Simulation summary

crystal; space group; case; theory; remark; result; experiment
La2ZnO4; C2/m; conduction electrons; HSE06 + SOC; -; "highest power factor over relaxation time (300 K) 3.0 ×10¹⁰ W/(m K² s); highest power factor over relaxation time (600 K) 8.1 ×10¹⁰ W/(m K² s); highest power factor over relaxation time (900 K) 14 ×10¹⁰ W/(m K² s)"; -
NpPd2Si2; I4/mmm; biaxially strained by +3.6% in the (110) plane; r²SCAN; not the ground state; calculated band gap 0.00 eV; -
In2Al2N3P; Cm; -; GGA-PBEsol; -; lowest optical phonon at the zone centre (negative if imaginary) 84.55 cm⁻¹; -
Nb6IrAu; Pm-3; (110) surface; r²SCAN; -; surface energy 2.77 J/m²; -
HfNb2N; P4/nmm; +3% equibiaxial strain in (001), other strain components zero; PET-MAD-S 1.6 (machine-learned potential); without LO-TO splitting; highest zone-center phonon frequency 534 cm⁻¹; -
Au2GeO3; P212121; carriers: electrons; HSE; -; "electron mass in HSE06, in the lightest direction 0.95 mₑ; electron mass in HSE06, in the heaviest direction 5.99 mₑ; assured density-of-states mass of the electrons in HSE06 2.48 mₑ; complexity factor of the electrons in HSE06 2.2; assured complexity factor of the electrons in HSE06 2.2; least vertical distance from the electrons' band to the next, near its edge, in HSE06 0.01 eV"; -
Ta4Cr2Ge3C3; C2/c; -; r²SCAN; -; "electrons per atom (filled shells, Ta 5d) 3.9; band centre from the Fermi level (filled shells, Ta 5d) -3.79 eV; electrons per atom (filled shells, Cr 3d) 5.0; band centre from the Fermi level (filled shells, Cr 3d) -2.54 eV; electrons per atom (filled shells, Ge 4s) 1.4; band centre from the Fermi level (filled shells, Ge 4s) -9.26 eV"; -
Sr3Ga3TaSi2O14; P321; -; HSE; -; formation energy -2.78 eV per atom; -
MnPt2Ni4; C2/m; -; PET-OMat-S (machine-learned potential); -; lowest optical phonon at the zone centre (negative if imaginary) 93.39 cm⁻¹; -
La2Cu2Ge; C2/m; -; r²SCAN; -; "energy above hull 90 meV/atom; cohesive energy 4.36 eV/atom; density 6.72 g/cm³"; -
amorphous SiO2/HfO2 interface modified by an oxide layer of 50 at.% Al and 50 at.% Ta on a cation basis; -; -; r²SCAN; a learned potential made the glass; "threshold shift 0.101 V; added thickness 2.63 Å; energy per cation from its crystalline oxide 0.337 eV"; -
cubic perovskite strontium tin oxide; -; -; AFQMC on the volume (with the RPA's size correction); -; "bulk modulus by AFQMC 168.9 GPa; volume by AFQMC 13.24 Å³ per atom; correction by AFQMC to the volume -1.0 %"; SrSnO3 (Pnma): volume 13.13 Å³/atom (diffraction)
Pb3CrO6; Cmc21; -; r²SCAN; -; "shear modulus 9 GPa; Young's modulus 26 GPa"; -
SnSi2As4; P-42m; -; r²SCAN; -; "mean phonon frequency 199 cm-1; Debye temperature of the mean phonon frequency 382 K; widest phonon gap 51 cm-1; zero point energy 37.0 meV/atom; isochoric specific heat at 298 K 0.335 J/(g K)"; -
baria; P63/m; -; r2SCAN+rVV10; -; "shear modulus 6.1 GPa; Young's modulus 17.4 GPa; Poisson ratio 0.42; density 4.04 g/cm³; hydrostatic bulk modulus 32.9 GPa; universal anisotropy index 0.67"; "BaO (Fm-3m): shear modulus 36.7 GPa, Poisson's ratio 0.297 (isotropic average of measured elastic constants); BaO (NaCl type, Fm-3m): bulk modulus 69 GPa (mean cation polyhedral modulus, equals crystal's by symmetry); BaO (cubic, Fm-3m): density 5.992 g/cm³ (single crystal, 298 K)"
RhCuGa2; P21; (10-2) surface plane; r2SCAN+rVV10; -; surface energy 1.70 J/m²; -